Compound	Symmetry	Case	Theory	Remark	Result	expt.
YCrMnSi$_2$	#119	-	r²SCAN	-	magnetisation μ$_{0M}$ 0.041 T; spin polarisation at the Fermi level 50 %	-
LaAg$_{10}$Al$_2$	#69	-	r²SCAN	-	DOS at E$_F$ 0.41 per eV per atom	-
ErAuZn$_4$	#216	-	GGA-PBEsol	doubtful	D(E) averaged from about 0.2 eV below to about 0.2 eV above E$_F$ 1.625 states/eV per atom; spin polarization near E$_F$ -68.43 %	-
CdCN2	R-3m	+1.5% shear strain between [0001] and [11-20]	HSE	-	min. optical phonon freq. at Γ (imag. as negative) 180.4 1/cm	-
Ag$_2$BeGeSe$_4$	#82	vacancy on the Ge sublattice (VGe), at the chemical potential limit most favorable to the defect	r2SCAN with HSE06 band edges	further charges may be stable	E$_f$(q = +2, E$_F$ = E$_{VBM}$) 1.19 eV; E$_f$(q = +1, E$_F$ = E$_{VBM}$) 1.60 eV; E$_f$(q = 0, E$_F$ = E$_{VBM}$) 2.14 eV; E$_f$(q = -1, E$_F$ = E$_{VBM}$) 3.32 eV; E$_f$(q = -2, E$_F$ = E$_{VBM}$) 4.51 eV; E$_f$(q = -3, E$_F$ = E$_{VBM}$) 5.95 eV	-
YTaB4	P6/mmm	-	r²SCAN	-	atomic volume 10.3 Å³ per atom	-
TiGe$_3$N$_5$	#166	-	r²SCAN	-	net magnetic moment μ 0.00 μB per atom	-
CoNi$_4$Zn$_2$Si$_8$	#139	-	GGA-PBEsol	-	net magnetic moment μ 0.00 μB per atom	-
Mo$_3$Cr(1 1 8)	#129	-	r²SCAN	-	work function φ 4.03 eV	-
Ca$_2$AlWO$_6$	#14	-	r2SCAN+U	-	depth of the other spin channel's band edge below the valence band maximum 2.36 eV; onset of opposite-spin states above the bottom of the conduction band 0.45 eV	-
Hf$_4$MnCo$_3$	#47	-	r²SCAN	-	atomic volume 15.7 Å³ per atom	-
CsPbScF6	P312	-	r2SCAN shifted to the HSE06 gap with spin–orbit coupling	-	photon energy at which the direct absorption coefficient reaches 1 μm⁻¹ 5.87 eV; theoretical absorption onset energy minus bandgap 0.10 eV; photon energy at which the direct absorption coefficient reaches 10 μm⁻¹ 5.88 eV; absorption coefficient at 589 nm from direct transitions 0.00 per μm; ideal solar conversion efficiency of a 0.5 micron thick PV cell without phonon-assisted absorption 0.0 %	-
ScZrRuFe	F-43m	-2.25% biaxial strain in the (001) plane, other dimensions held	r²SCAN	-	D(E) averaged from about 0.2 eV below to about 0.2 eV above E$_F$ 0.462 states/eV per atom; Fermi velocity averaged over the Fermi surface 5.863 10⁵ m/s; energy relative to the unstrained structure 21.10 meV per atom; average in-plane stress (σ$_{xx}$ + σ$_{yy}$)/2 (tensile > 0) -9.876 GPa	-
La7P5S	Cmcm	-	r2SCAN+rVV10	-	per-atom electron population of the occupied La(5d) states 2.0; per-atom electron population of the occupied La(4f) states 0.2; barycentre of the filled part of the La 4f band referenced to the Fermi energy -2.16 eV; per-atom electron population of the occupied P(3p) states 3.8; barycentre of the filled part of the P 3p band referenced to the Fermi energy -2.52 eV; per-atom electron population of the occupied S(3p) states 4.7	-
L12 Pd$_3$Pt	#221	-	r²SCAN	-	magnetisation μ$_{0M}$ 0.29 T; spin polarisation at the Fermi level -42 %	-
Ca3WO6	P21/c	Nb on W's site	r2SCAN with HSE06 band edges	further charges may be stable	ZPL (e⁻ capture at q = 0) 3.64 eV; lattice relaxation energy for electron capture by the 0 charge state 1.04 eV; mean phonon energy ħω for electron capture at q = 0 51 meV; lower-bound estimate of the Huang–Rhys parameter S for electron trapping in charge state 0 20.2; classical electron capture barrier ΔE$_b$ (initial charge 0) 1.63 eV; luminescence band maximum for radiative capture of an electron by the defect with charge 0 2.60 eV	-
NiSe	#166	-	rVV10	without LO-TO splitting	maximum zone-center phonon frequency (no LO-TO splitting) 247 1/cm	-
V$_2$O$_2$(CN$_2$)	#164	-	r²SCAN	-	average Bader volume per V atom 8.3 Å3; average Bader volume per C atom 6.1 Å3; average Bader volume per O atom 10.1 Å3; average Bader volume per N atom 14.1 Å3	-
γ-GaSe	R3m	at 3 GPa	DD-r2SCANH	-	theoretical direct gap E$_g$,dir 2.004 eV	GaSe (R3m) at ambient pressure: band gap 2.0 eV
Sr$_3$Sn$_2$As$_4$	#15	-	r2SCAN+rVV10	-	hull distance 30 meV per atom; atomisation energy per atom 3.74 eV per atom; crystal density 4.93 g cm⁻³; E$_{form}$ (SOC) -0.957 eV per atom	-
PtSeTe/BiClTe heterobilayer	-	-	HSE06 with r2SCAN's spin-orbit shift	-	theoretical band gap E$_g$ of the bottom layer 1.54 eV; theoretical band gap E$_g$ of the top layer 1.13 eV	-
NiSn(PO$_4$)$_2$	#11	300 K	r2SCAN+U	-	frequency at which the normalised accumulated lattice thermal conductivity reaches 50% 58 1/cm; frequency at which the normalised accumulated lattice thermal conductivity reaches 90% 126 1/cm	-
EuAu$_2$AlSi	#129	-	r²SCAN	-	Eu 5d contribution to N(E$_F$) in states per eV per Eu atom 0.43; Eu 4f contribution to N(E$_F$) in states per eV per Eu atom 0.93; Au 5d contribution to N(E$_F$) in states per eV per Au atom 0.090; Al 3p contribution to N(E$_F$) in states per eV per Al atom 0.32; Si 3p contribution to N(E$_F$) in states per eV per Si atom 0.37	-
Pt$_4$Ag$_3$Sn	#139	biaxially strained by +2.4% in the (110) plane	r²SCAN	-	energy relative to the unstrained structure 13.61 meV per atom; average in-plane stress (σ$_{xx}$ + σ$_{yy}$)/2 (tensile > 0) 5.346 GPa	-
PdAu$_2$	#12	uniaxial strain ε = -3.6% along [010]	EAM (force field)	-	atomic volume 16.2 Å³ per atom	-
Pb$_2$Fe(CN)$_6$	#147	-	r2SCAN+rVV10	-	shear modulus G 16.7 GPa; Young modulus 41.4 GPa; Poisson ratio 0.24; crystal density 4.50 g cm⁻³; bulk modulus under hydrostatic loading 20.4 GPa; universal anisotropic index 4.5	-
Rb$_2$CaZnF$_6$	#225	-	r2SCAN with spin–orbit coupling	-	r2SCAN-calculated gap including spin-orbit effects 6.36 eV	-
LaPt3Ge	Cmcm	-	r²SCAN	-	C11 194 GPa; C12 153 GPa; C13 124 GPa; C22 199 GPa; C23 111 GPa; C33 239 GPa	-
BaTi4O9	Pmmn	holes	r2SCAN with spin–orbit coupling	The holes are so heavy that they may hop rather than move in bands, which the calculation assumes	S (600 K, doping 1e+18 cm⁻³) 839 μV K⁻¹; S (600 K, doping 1e+19 cm⁻³) 641 μV K⁻¹; S (600 K, doping 1e+20 cm⁻³) 443 μV K⁻¹; S (600 K, doping 1e+21 cm⁻³) 247 μV K⁻¹	-
V$_2$B$_3$(1 3 1)	#63	outermost layer B, subsurface B and VB	r²SCAN	-	azimuthally averaged tensile surface stress 3.9 N/m	-
Na$_4$CaPd	#63	-	r²SCAN	-	ratio of the second-largest to the largest principal plasma energy 0.87; solar absorption efficiency of a flat surface 19 %; visible light transmittance of a film 10 nm thick 70 %; LSPR quality factor −ε′/ε″ (λ = 633 nm) 2.95; reflectivity at 633 nm 82 %; polarization-dependent reflectance difference (633 nm) 7 points	-
TlCoCl$_3$	#61	-	r2SCAN+U	-	net magnetic moment μ 0.00 μB per atom	-